First-principles data

Formula; Theory; Result; expt.
Si-II; DFT-PBEsol; atomic volume 15.0 Å3/atom; Si (Fd-3m): volume = 20.02 Å³/atom (298 K, diffraction)
anti-K2NiF4-type Ba4OSb2; DFT-PBEsol; "Voigt–Reuss–Hill shear modulus 22.37 GPa; Young's modulus E in the Hill approximation 56.27 GPa; C11 79.27 GPa; C12 19.72 GPa; C13 21.57 GPa"; -